orthorhombic lead bismuth niobate (PbBi2Nb2O9) (Cmc2₁, No. 36) was studied in DFT (r2SCAN), where its S_vib at 50 K equals 43 J/(mol K), its S_vib at 100 K equals 116 J/(mol K), its S_vib at 200 K equals 249 J/(mol K), its S_vib at 298 K equals 353 J/(mol K), its S_vib at 600 K equals 570 J/(mol K) and its S_vib at 1000 K equals 741 J/(mol K).

Within PBEsol+DMFT, RuB2 (Pmmn) (-1% biaxial strain in the (100) plane) is found to have a Sommerfeld coefficient γ of 1.596 mJ/(mol K²). Measurements on RuB2 (Pmmn) find a Sommerfeld coefficient of 1.65 mJ/(mol K²) (from 0.085 to 3 K, from the heat capacity, on a polycrystal).